We ran DFT-r2SCAN on trigonal BiGeSbO6 [P-31c] and found that its Ge quadrupolar coupling constant CQ (absolute value) is 7.01 MHz, its highest Ge NQR frequency is 1.17 MHz, its EFG tensor eigenvalue Vzz for Sb is 5.51 ×10²¹ V/m², its antimony electric field gradient (EFG) asymmetry parameter is 0.00, its Sb quadrupolar coupling constant CQ (absolute value) is 72.3 MHz and its highest Sb NQR frequency is 21.7 MHz.
We ran DFT-r2SCAN on cubic zirconium zinc oxide Zr3Zn3O [Fd-3m] and found that its cell volume per atom is 16 Å³ per atom.
We ran DFT-r2SCAN on an orthorhombic calcium niobium oxide Ca2NbO4(111) slab [Pbam] and found that its surface formation energy is 1.0 J/m2.
We ran DFT-PBEsol on hexagonal silver nickel silicide Ag2NiSi [P6_3/mmc] and found that its C33 is 137.3 GPa, its C44 is 63.10 GPa, its Voigt-Reuss-Hill Poisson ratio ν_VRH is 0.346, its speed of sound (longitudinal, polycrystalline) is 4.791 km s⁻¹, its aggregate shear-wave velocity VS is 2.326 km s⁻¹ and its elastic Debye temperature θD is 316.7 K.
When trigonal sodium iridium sulfide NaIrS2 [P-3m1] is calculated with evGW0@r2SCAN, the calculated Eg is 2.1 eV.
When monoclinic intermetallic Pd2AuGa8 [C2/m] is calculated with DFT-r2SCAN, the Ga 4p orbital occupancy per atom is 2.0 and the occupied Ga 4p band centre relative to EF is -4.39 eV.
We ran DFT-r2SCAN on MgCu3 [P63/mmc] and found that its shear modulus is 37.8 GPa, its Young's modulus E is 102 GPa, its negative ratio of transverse to axial strain is 0.34, its calculated density is 6.87 g/cc, its B is 108 GPa and its universal anisotropy is 0.52.
We ran DFT-r2SCAN on monoclinic magnesium cadmium rhodium germanide MgCdRh2Ge [Cm] and found that its average DOS within approximately ±0.4 eV of the Fermi level is 0.408 states/eV per atom, its highest zone-center phonon frequency of the computed cell is 321.4 cm^-1 and its mixing energy relative to Mg2Rh2Ge and Cd2Rh2Ge in the Immm structure is -1.609 meV/atom.
We ran DFT-HSE06 on inverse spinel cobalt ferrite [Imma] and found that its compression modulus is 195 GPa. Experiment gives CoFe2O4 (Fd-3m) a bulk modulus of 185.7 GPa.
When orthorhombic intermetallic La4RhSn8 [Pmm2] is calculated with DFT-r2SCAN, the La 5d orbital occupancy per atom is 2.2, the occupied La 5d band centre relative to EF is -1.86 eV, the La 4f orbital occupancy per atom is 0.1, the occupied La 4f band centre relative to EF is -1.24 eV, the Rh 4d orbital occupancy per atom is 8.5 and the occupied Rh 4d band centre relative to EF is -2.41 eV.
We ran PET-OMat-S (machine-learned potential) on tetragonal magnesium yttrium tin nitride MgY2SnN4 [I-42m] and found that its E_form is -0.9 eV per atom.
When orthorhombic intermetallic FeNi3 [Imm2] is calculated with r2SCAN + spin-orbit coupling, the magnetocrystalline anisotropy constant is 0.73 MJ/m³, the magnetic anisotropy energy (MAE) is 0.049 meV per magnetic atom, the μ₀H_K is 1.3 T, the magnetic hardness parameter is 0.70, the upper bound on (BH)_max is 376 kJ/m³ and the spin magnetization μ₀M is 1.37 T. In experiments on FeNi3 (Pm-3m), the magnetic anisotropy constant is -0.0025 MJ/m³ (K1, slowly cooled, atomically ordered) and the saturation magnetisation is 1.265 T (300 K).
When tetragonal intermetallic Ca3Zn2In [P4/mmm] is calculated with DFT-r2SCAN, the hyperbolic bandwidth is 0.00 eV and the ⟨ε2^inter⟩ (800–2500 nm) is 15.
When Rb2ZnCl4 [I4/mmm] is calculated with vdW-DF-cx, the E_form is -2.1 eV per atom.
When monoclinic strontium indium phosphide SrIn2P2 [P2_1/m] is calculated with DFT-r2SCAN, the non-SOC r2SCAN band gap is 0.76 eV.
We ran r2SCAN+rVV10 on an orthorhombic HgGeS(012) slab [Pmmn] (S-terminated, with Hg beneath) and found that its electron work function is 4.4 eV.
When monoclinic WO(PO4) [C2/c] is calculated with r2SCAN+U, the distance to the convex hull is 15 meV/atom and the calculated density is 5.67 g/cc.
When C8H6N2O2S4 [P-1] (at 2 GPa) is calculated with HSE06+D3, the lattice parameter a is 4.611 Å, the length of lattice vector b is 5.358 Å, the lattice parameter c is 10.20 Å, the calculated density is 1.945 g/cc, the mean nearest-neighbor separation is 1.290 Å and the shortest S–neighbor distance in the first coordination shell is 1.627 Å. When C8H6N2O2S4 (P-1) is measured, a = 4.733, b = 5.627, c = 10.879 Å (single crystal, 298 K, single-crystal X-ray diffraction, on the paper's own axes).
We ran DFT-r2SCAN on CaCuZn3 [Cmcm] and found that its calculated Eg is 0.0 eV.
We ran DFT-r2SCAN on tetragonal intermetallic MoNiRhPt [I-4m2] and found that its molybdenum electric field gradient (EFG) asymmetry parameter is 0.00, its EFG tensor eigenvalue Vzz for Ni is -3.17 ×10²¹ V/m² and its nickel electric field gradient (EFG) asymmetry parameter is 0.00.
When BiInO3 [Pna21] (+1.5% biaxial strain in the (010) plane, other dimensions held) is calculated with DFT-r2SCAN, the lowest Γ-point phonon frequency excluding acoustic modes (imaginary reported as negative) is 33.42 cm^-1.
We ran r2SCAN+rVV10 and r2SCAN on monoclinic Ge7F16 [Cc] and found that its Froehlich coupling parameter of the electron polaron is 9.20, its Fröhlich α (holes) is 15.0 and its average longitudinal optical (LO) phonon energy is 40 meV.
When orthorhombic TbCuB5O10 [Ibam] is calculated with DFT-r2SCAN, the b-axis electron effective mass is 31 m_0 and the me* along c is 45 m_0.
We ran r2SCAN+U on triclinic titanium oxide Ti9O17 [P-1] and found that its elastic stiffness constant C45 is 10.8 GPa, its elastic stiffness constant C46 is 14.4 GPa and its elastic stiffness constant C56 is -15.9 GPa.
When tetragonal intermetallic Pd12InBi3 [P4/mmm] is calculated with DFT-r2SCAN, the Pd 4d orbital occupancy per atom is 9.3, the occupied Pd 4d band centre relative to EF is -2.93 eV, the In 5s orbital occupancy per atom is 1.2, the occupied In 5s band centre relative to EF is -6.12 eV, the In 5p orbital occupancy per atom is 1.9 and the occupied In 5p band centre relative to EF is -3.97 eV.
We ran DFT-r2SCAN on LuY3O6 [C2] and found that its average Lu vibrational frequency ωav is 140 cm^-1, its average Y vibrational frequency ωav is 200 cm^-1 and its average O vibrational frequency ωav is 408 cm^-1.
When orthorhombic intermetallic Y3MgCu3 [Cmcm] is calculated with DFT-r2SCAN, the Y 4d orbital occupancy per atom is 2.2, the occupied Y 4d band centre relative to EF is -1.75 eV, the Cu 3d orbital occupancy per atom is 9.7 and the occupied Cu 3d band centre relative to EF is -3.30 eV.
When AuGe5Te4 [Cm] is calculated with r2SCAN+rVV10, the Au 5d orbital occupancy per atom is 9.6, the occupied Au 5d band centre relative to EF is -4.66 eV, the Ge 4s orbital occupancy per atom is 1.8, the occupied Ge 4s band centre relative to EF is -7.73 eV, the Ge 4p orbital occupancy per atom is 2.3 and the occupied Ge 4p band centre relative to EF is -3.82 eV.
We ran DFT-r2SCAN on CaAuIn [Pnma] and found that its energy liberated by reaction with solid Al is 0.34 eV per Al atom.
When CsKPo [P4/nmm] is calculated with DFT-HSE06, the calculated minimum direct band gap is 2.20 eV, the calculated band-gap energy (incl. SOC) is 1.54 eV and the calculated spin-orbit-corrected direct band-gap energy is 1.54 eV.
When monoclinic barium lead cerium oxide Ba2PbCeO6 [P2_1/c] is calculated with DFT-r2SCAN, the EFG tensor eigenvalue Vzz for Ce is -2.40 ×10²¹ V/m² and the cerium electric field gradient (EFG) asymmetry parameter is 0.91.
When monoclinic Sr2Ca2Mn3TiO12 [Pm] is calculated with DFT-HSE06, the calculated Eg is 2.1 eV.